DFT results

[DFT-r2SCAN] Pd14InTe (P4/mmm, #123): E above hull = 22 meV atom⁻¹, energy of cohesion = 4.07 eV atom⁻¹, D(EF) = 0.86 per eV per atom, unrenormalized Sommerfeld coefficient γ0 = 32.5 mJ/(mol K²), calculated density = 11.56 g/cm^3, E_form (SOC) = -0.183 eV atom⁻¹
[DFT-r2SCAN] Eu2O2Br (C2/m, #12): E above hull = 39 meV atom⁻¹, energy of cohesion = 5.29 eV atom⁻¹, D(EF) = 1.44 per eV per atom, unrenormalized Sommerfeld coefficient γ0 = 17.00 mJ/(mol K²), calculated density = 6.66 g/cm^3
[DFT-r2SCAN] MgS2 (Pa-3, #205): frequency of the lowest Γ-point optical mode (negative values denote imaginary frequencies) = 127.0 1/cm, mean linear thermal expansivity at 300 K = 11.20 10⁻⁶/K, mean Gruneisen parameter ⟨γ⟩ (300 K) = 1.185, isobaric heat capacity Cp at T = 300 K = 66.18 J/(mol K), entropy S at T = 298.15 K = 72.18 J/(mol K)
[DFT-r2SCAN] PtZnSi (Pnma, #62): E above hull = 0.0 meV atom⁻¹, energy of cohesion = 4.46 eV atom⁻¹, D(EF) = 0.29 per eV per atom, unrenormalized Sommerfeld coefficient γ0 = 2.04 mJ/(mol K²), calculated density = 10.11 g/cm^3, E_form (SOC) = -0.512 eV atom⁻¹
[PBEsol+DMFT] Zr2Co (I4/mcm): linear specific heat coefficient γ = 9.156 mJ/(mol K²); vs lab value: Sommerfeld coefficient 27.99 mJ/(mol K²) (at a low temperature, by calorimetry)
[PBEsol+DMFT] SmRu2Ge2 (I4/mmm): linear specific heat coefficient γ = 6.115 mJ/(mol K²)
[DFT-r2SCAN] NbIrPd (Cmcm, #63): E above hull = 72 meV atom⁻¹, energy of cohesion = 6.36 eV atom⁻¹, D(EF) = 0.38 per eV per atom, unrenormalized Sommerfeld coefficient γ0 = 2.67 mJ/(mol K²), calculated density = 13.89 g/cm^3, E_form (SOC) = -0.471 eV atom⁻¹
[r2SCAN+rVV10] Bi2SbSe3 (P-3m1, #164): CV,m at 50 K = 79.2 J/(mol K), CV,m at 100 K = 123.0 J/(mol K), CV,m at 200 K = 142.2 J/(mol K), CV,m at 298 K = 146.4 J/(mol K), CV,m at 600 K = 148.8 J/(mol K), CV,m at 1000 K = 149.4 J/(mol K)
[PBEsol+DMFT] Nb12MoW3 (I4/mmm), +1% biaxial strain in the (001) plane, other dimensions held: linear specific heat coefficient γ = 47.66 mJ/(mol K²)
[DFT-r2SCAN] Ca2TiPd3As4 (P-4m2, #115): E above hull = 70 meV atom⁻¹, energy of cohesion = 4.14 eV atom⁻¹, D(EF) = 0.35 per eV per atom, unrenormalized Sommerfeld coefficient γ0 = 8.3 mJ/(mol K²), calculated density = 6.43 g/cm^3
[r2SCAN+U] spinel cobalt manganite (CoMn2O4): vibrational contribution to the entropy at 50 K = 4.9 J/(mol K), vibrational contribution to the entropy at 100 K = 25.2 J/(mol K), vibrational contribution to the entropy at 200 K = 77.0 J/(mol K), vibrational contribution to the entropy at 298 K = 123.9 J/(mol K), vibrational contribution to the entropy at 600 K = 228.9 J/(mol K), vibrational contribution to the entropy at 1000 K = 314.3 J/(mol K)
[PBEsol+DMFT] CrCo7Rh (Imm2, #44): linear specific heat coefficient γ = 87.741 mJ/(mol K²)
[DFT-r2SCAN] La3Ir2PdSn3 (P-62m, #189): E above hull = 25 meV atom⁻¹, energy of cohesion = 5.34 eV atom⁻¹, D(EF) = 0.41 per eV per atom, unrenormalized Sommerfeld coefficient γ0 = 8.73 mJ/(mol K²), calculated density = 10 g/cm^3, E_form (SOC) = -0.892 eV atom⁻¹
[DFT-PBEsol] CuInS2 (R3m): frequency of the lowest Γ-point optical mode (negative values denote imaginary frequencies) = 41.12 1/cm, mean linear thermal expansivity at 300 K = 8.015 10⁻⁶/K, CTE perpendicular to c at 300 K = 7.588 10⁻⁶/K, linear expansion coefficient α∥c at 300 K = 8.870 10⁻⁶/K, mean Gruneisen parameter ⟨γ⟩ (300 K) = 0.935, isobaric heat capacity Cp at T = 300 K = 92.44 J/(mol K)
[DFT-r2SCAN] ZrTa3C4 (I4/mmm, #139): E above hull = 17 meV atom⁻¹, energy of cohesion = 8.28 eV atom⁻¹, D(EF) = 0.29 per eV per atom, unrenormalized Sommerfeld coefficient γ0 = 5.52 mJ/(mol K²), calculated density = 12.3 g/cm^3, E_form (SOC) = -0.769 eV atom⁻¹
[PBEsol+DMFT] Sc4Ru (R-3m, #166): linear specific heat coefficient γ = 13.340 mJ/(mol K²)